Calculated properties

r2SCAN+U run on Mg2MnTaO6 (P21/m) finished: magnitude of e²qQ/h at the Ta site = 1959 MHz, highest Ta NQR frequency = 390 MHz
r2SCAN, with independent particles run on Ta2W3Si10 (Cccm) finished: imaginary refractive index k of the film at 365 nm = 2.67, thin-film refractive index (n) at λ = 365 nm = 4.35
r2SCAN+rVV10 run on ordered Na0.5Li0.5YCl4 (Cmmm) finished: average QTAIM atomic volume of Na = 9.0 Å3, average QTAIM atomic volume of Li = 3.9 Å3, average QTAIM atomic volume of Y = 14.0 Å3, average QTAIM atomic volume of Cl = 33.8 Å3
r2SCAN + spin-orbit coupling run on Fe5Pd6Au (Immm) finished: orbital moment per Au atom (M ∥ a) = 0.035 Bohr magnetons
r2SCAN run on CaPdAs (Pnma) finished: calculated density = 5.70 g/cc
r2SCAN run on antifluorite Be2B finished: Fermi-level density of states = 0.24 per eV per atom
r2SCAN run on orthorhombic La2Ti2O7(100) (Cmc21), terminated by La2Ti2O7 over La2Ti2O7 finished: surface formation energy = 1.19 J/m²
r2SCAN run on Mg2SnTa2O9 (R-3c), (10-17) surface (remark: may be polar) finished: surface formation energy = 1.36 J/m²
r2SCAN run on V6AlSb (Pm-3) finished: shear modulus = 54.1 GPa, Young modulus = 147 GPa, Poisson's ratio = 0.36, calculated density = 6.61 g/cc, incompressibility K = 175 GPa, elastic anisotropy (universal index) = 0.46
r2SCAN+rVV10 run on CsVSe3 (C2221) finished: real part ε1 of the complex permittivity for 633 nm light = 3.6, ε″(633 nm) = 8.6
r2SCAN run on Y5Pd4Si6 (Immm) finished: C44 = 70.8 GPa, C55 = 71.0 GPa, C66 = 79.1 GPa
r2SCAN run on BaMg13 (Fm-3c) finished: main component Vzz of the EFG tensor at Ba = 0.00 ×10²¹ V/m²
HSE06 run on Tl3LaPr2Te6 (C2/m) (remark: 4f levels left out) finished: calculated Eg^dir = 1.93 eV, calculated band-gap energy (incl. SOC) = 0.98 eV, calculated spin-orbit-corrected direct band-gap energy = 1.78 eV
r2SCAN+rVV10 run on Tl2U2TiS6 (C2/m) finished: N(EF) with SOC = 0.36 per eV per atom
rev-vdW-DF2 run on Sn(NH3)ICl (P1) finished: mean atomic volume = 20.1 Å³/atom
r2SCAN run on MgZrRhGa(100) (F-43m) finished: electron work function = 3.51 eV
r2SCAN+rVV10 run on rhombohedral YOF(0001)/tetragonal TiAl(001) interface (remark: this method missed its lab check) finished: ion-clamped dielectric constant of the film perpendicular to its plane = 3.11
r2SCAN run on TiTa2C3 (Immm) finished: Fermi-level density of states = 0.29 per eV per atom
r2SCAN+U and HSE06 run on BaFeF5 (P21/c) finished: highest polar LO phonon frequency = 591 cm⁻¹
r2SCAN run on Ba2MgCu3As4 (P-4m2) finished: main component Vzz of the EFG tensor at Ba = 3.38 ×10²¹ V/m², Ba-site field-gradient asymmetry parameter = 0.49, magnitude of e²qQ/h at the Ba site = 19.3 MHz, highest Ba NQR frequency = 10.0 MHz, main component Vzz of the EFG tensor at Mg = 0.11 ×10²¹ V/m², Mg-site field-gradient asymmetry parameter = 0.00
PBEsol run on MgPd8 (I4/mmm), (100) surface, 8.3 Å film finished: density of states within about 0.2 eV of the Fermi energy = 1.499 states/eV per atom
the RPA on formation and cohesion (on r2SCAN's orbitals) run on rocksalt ScP finished: RPA cohesive energy = 5.26 eV per atom, ΔEf^RPA = -1.62 eV per atom [experiment: cohesive energy 1062 kJ/mol (heats of formation), formation enthalpy -343 kJ/mol (298 K, Knudsen effusion at 1767-2209 K)]
MACE-MPA-0 (machine-learned potential) run on TiRu2RhAl2 (Cmmm), uniaxial strain ε = -1.2% along [010] finished: lowest optical-branch frequency at the BZ center (negative for an imaginary mode) = 140.8 cm⁻¹
r2SCAN run on CaRh2GaSn (P4/nmm) finished: CIE 1976 lightness = 80, CIELAB a* = -4, b* = 4, C* = 5